- trigonal NbCrP (space group P31m, No. 157), Cl incorporated on the P sublattice (next to 6 Cr and 3 Nb), 1 out of 9: PBEsol+DMFT max. long-lived d moment (PM state) 1.223 μB, maximum instantaneous local moment of a d shell 2.345 μB
- trigonal Zn2InPS2 (space group P3m1, No. 156): r²SCAN+rVV10 E_f -0.7 eV atom⁻¹
- monoclinic K2ZrGe2O7 (space group C2/c, No. 15), Ge-on-Zr antisite defect: r²SCAN with HSE06 band edges (remark: further charges may be stable) ZPL energy for electron capture by the +1 charge state 4.44 eV, dFC (electron capture, initial charge state +1) 1.67 eV, average phonon energy for electron capture in charge state +1 48 meV, lower limit of the Huang-Rhys parameter for electron capture at q = +1 34.9, classical CC-diagram barrier to nonradiative electron trapping by a defect of charge +1 1.16 eV, free-to-bound emission peak (radiative electron capture, initial q = +1) 2.78 eV
- rhombohedral Cd2Zn3Se2Te3 (space group R3m, No. 160): r2SCAN calculated minimum direct energy gap 0.698 eV
- monoclinic NiPt5Se12 (space group C2/m, No. 12): HSE06 calculated bandgap energy 0.1 eV
- tetragonal Sc2RuPt (space group P4/mmm, No. 123): r2SCAN ε2 at 0.5 eV excluding the intraband (Drude) term 51, ε2 at 0.75 eV excluding the intraband (Drude) term 59, ε2 at 1 eV excluding the intraband (Drude) term 46, ε2 at 1.25 eV excluding the intraband (Drude) term 28, ε2 at 1.5 eV excluding the intraband (Drude) term 22, ε2 at 2 eV excluding the intraband (Drude) term 12
- monoclinic Ba3B6O11F2 (space group P21, No. 4): r2SCAN (remark: signs depend on the cell's orientation) SHG tensor component d22 1.25 pm/V, SHG tensor component d16 -0.89 pm/V, SHG tensor component d14 -0.62 pm/V, SHG tensor component d23 -0.51 pm/V
- tetragonal BiOCl (space group P4/nmm): HSE06+D3 volume per atom 18 A^3/atom; vs expt.: volume 18.52 Å³/atom (diffraction)
- orthorhombic Cu3GeS4 (space group Pmn21, No. 31): r²SCAN+rVV10 E_f -0.4 eV atom⁻¹
- I41/a BaMoO4(112) on P-3m1 Ge2As2Te5(0001): r²SCAN+rVV10 with HSE06 band edges VBO (BaMoO4 relative to Ge2As2Te5) -3.32 eV, CBO (BaMoO4 relative to Ge2As2Te5) 1.75 eV
- orthorhombic Y3ZnGa (space group Cmcm, No. 63): r2SCAN stiffness matrix element C44 53.5 GPa, stiffness matrix element C55 31.9 GPa, stiffness matrix element C66 53.0 GPa
- Sn2P2S6 (space group Pc), (010) surface, ending in half a plane of S over half a plane of S and SnP: r2SCAN direction-averaged surface stress (tensile positive) -0.1 N/m